TaTiRu2 (space group P4/mmm) was studied in r2SCAN, where its mass density equals 11.91 g/cc, its mean nearest-neighbor separation equals 2.678 Å, its cell length a equals 3.089 Å, its c-axis lattice parameter equals 6.298 Å and its mean distance between the titanium site and the 12 closest atoms equals 2.804 Å. As measured, CdTe (P63mc) at ambient pressure has a = 4.57, c = 7.47 Å. As measured, CdTe (wurtzite, P63mc) at ambient pressure has a density of 5.9 g/cm³ (300 K). Within r2SCAN, wurtzite CdTe (space group P63mc) (at 4.5 GPa) is found to have a cell length a of 4.488 Å, a c-axis lattice parameter of 7.392 Å, a mass density of 6.181 g/cc, a mean nearest-neighbor separation of 2.756 Å, a smallest first-neighbour distance of tellurium of 2.756 Å and a longest Te–neighbour distance in the first coordination sphere of 2.757 Å.